Calculated properties

formula, space group, case, functional, remark, result, experimental value
C10H5F5Fe, No. 11, -, r2SCAN+rVV10, -, volume 10.2 Å³ per atom, "volume = 10.81 Å³/atom (100 K, diffraction)"
Ga3 Pd1 Rh4, No. 123, -, r2SCAN meta-GGA, "metallic, and in good metals electrons carry most of the heat", bulk over shear modulus 3.01; longitudinal sound speed 5.28 km/s; transverse sound speed 2.53 km/s; mean sound speed 2.85 km/s; Debye temperature 353 K; minimum lattice thermal conductivity 1.0 W/(m K), -
Ag3 Cu1 Ti2, No. 187, -, DFT (PBEsol), -, density of states within about 0.2 eV of the Fermi level 0.745 states/eV per atom, -
Ca4 Ga1 Mg3, No. 123, -, r2SCAN meta-GGA, -, elastic constant (C11) 43.5 GPa; elastic constant (C12) 19.8 GPa; elastic constant (C13) 26.1 GPa; elastic constant (C33) 34.2 GPa; elastic constant (C44) 33.7 GPa; elastic constant (C66) 24.7 GPa, -
spinel HgCr2S4, -, -, r2SCAN and HSE06, -, static dielectric constant 12.6, -
FeSe2, Pa-3, "F on Se's site, in the growth that favours it most", r2SCAN with HSE06 band edges, -, formation energy with Fermi level at valence band top (charge +1) 1.21 eV; formation energy with Fermi level at valence band top (charge 0) 2.44 eV; formation energy with Fermi level at valence band top (charge -1) 4.23 eV, -
P1 Rh1 Se1, No. 198, Rh vacancy, r2SCAN with HSE06 band edges, further charges may be stable, unpaired electrons (charge +3) 0.00; unpaired electrons (charge +2) 1; unpaired electrons (charge +1) 2; unpaired electrons (charge -2) 1; unpaired electrons (charge -3) 0.00, -
Ni2 S4 Sr1, No. 11, -, r2SCAN+SOC, "The undoped crystal's own electrons and holes change the coefficient by 10 μV/K or more up to 10¹⁹ per cm³ at 600 K and up to 10²⁰ at 900 K, and the second set's often at heavier doping and lower temperature too. Those values, of which some even have their sign reversed, hang on the gap, and on giving electrons and holes the same relaxation time. r2SCAN usually makes a gap too narrow", undoped conductivity over relaxation time (600 K) 0.016 ×10¹⁸ per Ω m s; undoped conductivity over relaxation time (900 K) 0.25 ×10¹⁸ per Ω m s, -
SbS2, C2/m, "Sb vacancy, in the growth that favours it most", r2SCAN+rVV10 with HSE06 band edges, further charges may be stable, formation energy with Fermi level at valence band top (charge 0) 1.75 eV; formation energy with Fermi level at valence band top (charge -1) 1.91 eV, -
Mg1 Pt2 Y1, No. 225, -, DFT (PBEsol), -, density of states within about 0.2 eV of the Fermi level 0.481 states/eV per atom; mean Fermi velocity 7.611 10⁵ m/s; shear modulus (Hill average) 23.19 GPa; Young's modulus (Hill average) 65.41 GPa; elastic constant C11 137.5 GPa; elastic constant C12 113.8 GPa, -
Bi1 Br6 Cs1 Tl2, No. 146, -, r2SCAN+rVV10, -, electron mass (in the ab plane) 1.9 m_e; electron mass (along c) 4.3 m_e, -
As4 Ca1, No. 92, -, r2SCAN+rVV10, -, energy above hull 47 meV/atom; cohesive energy 3.40 eV/atom; density 4.21 g/cm³, -
Al7 Ga1 La8 O24, No. 221, -, r2SCAN meta-GGA, -, energy above hull 8 meV/atom; cohesive energy 6.72 eV/atom; density 6.64 g/cm³, -
Br4 I2 Rb2 Te1, No. 12, -, DFT (PBEsol), -, calculated band gap 1.56 eV, -
Ag1 Np1 S4 Zr1, No. 74, -, HSE06 hybrid DFT, -, calculated band gap 0.49 eV, -
TaTeO5, P1, -, r2SCAN meta-GGA, -, energy above hull 64 meV/atom; cohesive energy 5.47 eV/atom; density 7.43 g/cm³; formation energy with spin-orbit coupling -1.972 eV/atom, -